| crystal | space group | system | experiment | theory | remark | result |
|---|---|---|---|---|---|---|
| monoclinic AgPtF₆ | C2/c | - | - | r2SCAN | - | distance to the next valence band of its spin 0.01 eV |
| tetragonal Sc₂GeSe | I4₁/amd | temperature: 300 | - | Boltzmann equation in PET-MAD, on a structure that the potential relaxed and DFT didn't | without scattering by electrons; metallic, and in good metals electrons carry most of the heat; the lattice part leaves out scattering by electrons, so may be too high | mean lattice thermal conductivity at 300 K by the Boltzmann equation in a learned potential 13.36 W/(m K); lattice thermal conductivity in its best direction at 300 K by the Boltzmann equation in a learned potential 16.27 W/(m K); lattice thermal conductivity in its worst direction at 300 K by the Boltzmann equation in a learned potential 7.56 W/(m K); ratio of the best direction's lattice thermal conductivity to the worst's at 300 K by the Boltzmann equation in a learned potential 2.15; mean lattice thermal conductivity with one isotope of each element at 300 K by the Boltzmann equation in a learned potential 14.27 W/(m K); lattice thermal conductivity along a at 300 K by the Boltzmann equation in a learned potential 16.27 W/(m K) |
| triclinic C₂₀Br₁₄N₄ | P1̄ | at 3 GPa | - | rVV10 | - | mean electron effective mass 1.45 m_e |
| cubic Ni₄SnSe₈ | F4̄3m | - | - | r2SCAN | - | volume 21 Å³/atom |
| cubic BaSrMgTeO₆ | F4̄3m | - | - | r2SCAN | - | powder d 0.34 pm/V; largest d with pump and harmonic polarised alike 0.46 pm/V; refractive index 1.898; Miller ratio 0.019 pm/V |
| Pd8Sn2As | P4/mmm | - | - | r2SCAN | - | interband ε2 (0.5 eV) 37; interband ε2 (0.75 eV) 39; interband ε2 (1 eV) 59; interband ε2 (1.25 eV) 49; interband ε2 (1.5 eV) 39; interband ε2 (2 eV) 27 |
| rhombohedral AcBeH₅ | R3̄c | - | - | r2SCAN shifted to the HSE06 gap | - | onset of direct absorption at 1 per μm 3.72 eV; calculated onset above band gap 0.66 eV; onset of direct absorption at 10 per μm 4.15 eV; direct absorption at 589 nm 0.00 per μm; efficiency of an ideal solar cell 0.5 μm thick by direct absorption 0.4 % |
| tetragonal LaBi₂O₄I | P4/mmm | - | - | r2SCAN | - | distance to the next valence band 0.16 eV |
| La₃Al₅O₁₂ garnet | - | - | - | HSE06 | - | net magnetic moment 0.0 μB/atom |
| hexagonal Sb₂Si₃O₉ | P6₃/m | - | - | r2SCAN+rVV10 | - | hole mass (in the ab plane) 2.6 m_e; hole mass (along c) 1.0 m_e |
| orthorhombic Ca₂NiPtGa | Imm2 | at 6 GPa | - | PBEsol+DMFT | - | largest lasting moment of a d shell in the paramagnet 0.033 μB; largest instantaneous moment of a d shell 0.922 μB; mass enhancement of the quasiparticles 1.071 |
| InP(001)–Y₃Ge₅ interface | - | - | - | r2SCAN | - | interface energy -0.278 J/m² |
| LiCaMgSbTe | P3m1 | - | - | r2SCAN | - | formation energy -1.2 eV/atom |
| β-Al₁.₂₅In₀.₂₅Ga₀.₅O₃/β-Ga₂O₃ interface, (010) orientation, at the in-plane lattice constant of β-Al₁.₂₅In₀.₂₅Ga₀.₅O₃ | - | - | - | a dielectric-dependent hybrid + spin-orbit coupling | - | electron barrier from the first layer into the second -0.747 eV; calculated first layer's gap 6.031 eV; calculated second layer's gap 5.152 eV |
| Pb2P2O7 | P-1 | - | - | r2SCAN | - | mean electron effective mass 0.99 m_e |
| trigonal Ba₃SrZn₃H₁₄ | P31m | - | - | r2SCAN | - | formation energy -0.3 eV/atom |
| CoMn5O12 | C2/m | - | - | r2SCAN+U+rVV10 shifted to the HSE06 gap | - | refractive index at 589 nm (perpendicular to the ab plane) 2.33; refractive index at 589 nm (along a) 2.98; refractive index at 589 nm (along b) 2.98 |
| monoclinic AuCrS₄ | P2/m | - | - | r2SCAN | - | field gradient Vzz (Cr) -0.66 ×10²¹ V/m²; field gradient's asymmetry (Cr) 0.87; quadrupole coupling size (Cr) 2.40 MHz; highest NQR line (Cr) 1.34 MHz |
| Ga(NO2)(NO3)4 | C2 | - | - | r2SCAN+rVV10 | - | electron mass (along b) 13 m_e |
| monoclinic C₁₆H₁₂ | P2₁/c | - | - | HSE06 | - | calculated least direct gap 3.51 eV; calculated band gap with spin-orbit coupling 3.42 eV |
| ScTaP | Pnma | - | - | r2SCAN | - | field gradient Vzz (Sc) 0.64 ×10²¹ V/m²; field gradient's asymmetry (Sc) 0.84; quadrupole coupling size (Sc) 3.42 MHz; highest NQR line (Sc) 0.677 MHz; field gradient Vzz (Ta) -7.92 ×10²¹ V/m²; field gradient's asymmetry (Ta) 0.15 |
| tetragonal Mg₂LiGaS₄ | I4̄2m | - | - | r2SCAN+rVV10+SOC | - | volume 21 Å³/atom |
| monoclinic Cu₂HgSiTe₂S₂ | C2 | substitutional Fe impurity at the Cu site (Fe_Cu) | - | r2SCAN with HSE06 band edges | - | transition level above valence band (+1/0) 0.82 eV; transition level below conduction band (+1/0) 0.19 eV |
| rhombohedral Zr₂BBr₂ | R3̄m | - | - | r2SCAN+rVV10 | - | volume 21 Å³/atom |
| Zr8Pd3In | P4/mmm | - | - | r2SCAN | - | plasma frequency 3.65 eV; rms Fermi velocity 3.73 ×10⁵ m/s; resistivity times mean free path 15.1 ×10⁻¹⁶ Ω m²; lowest plasma frequency 2.80 eV; highest plasma frequency 4.01 eV; resistivity times mean free path along best axis 12.5 ×10⁻¹⁶ Ω m² |
| monoclinic ZnMo₂O₇ | P2₁ | - | - | r2SCAN | - | highest polar longitudinal frequency 1011 cm-1 |
| cubic ordered Sr₀.₂₅Ca₀.₇₅O | Pm3̄m | - | - | an estimate of Ce³⁺'s light (r2SCAN+U ΔSCF and a learned potential's force constants) | - | estimated Stokes shift of Ce³⁺ 0.38 eV; estimated width of each of Ce³⁺'s two emission bands at 300 K 254 meV |
| α-PbO2-type SnO2 | Pbcn | (110) surface, 11.0 Å film | SnO2 (Pbcn): band gap = 3.74 eV (film, optical transmission) | r2SCAN | - | calculated band gap 1.8 eV |
| NbTe₄(110) (P4/mcc)/Ti₂N(111) (P4₂/mnm) | - | - | - | r2SCAN+rVV10 | - | work of separation 2.44 J/m²; shortest distance across 2.64 Å; contact potential -0.05 eV |
| tetragonal ZnGa₂SiAs₄ | I4̄2m | evaluated at temperature T = 600 K | - | r2SCAN | - | frequency below which heat is carried (50%) 51 cm-1; frequency below which heat is carried (90%) 110 cm-1 |
| TaFeNiIr | Pmmm | - | - | r2SCAN | - | unscreened plasma energy of free electrons 4.05 eV; least unscreened plasma energy over polarisations 3.97 eV; lowest plasmon 15.97 eV; sunlight absorbed by an opaque piece 41 %; daylight through a 10 nm film 9 %; width of hyperbolic range 0.00 eV |
| trigonal PbCdZnCl₆ | P3̄1c | - | - | r2SCAN+rVV10 | - | field gradient Vzz (Pb) -0.97 ×10²¹ V/m²; field gradient's asymmetry (Pb) 0.00; field gradient Vzz (Cd) 1.47 ×10²¹ V/m²; field gradient's asymmetry (Cd) 0.00; field gradient Vzz (Zn) -0.088 ×10²¹ V/m²; field gradient's asymmetry (Zn) 0.00 |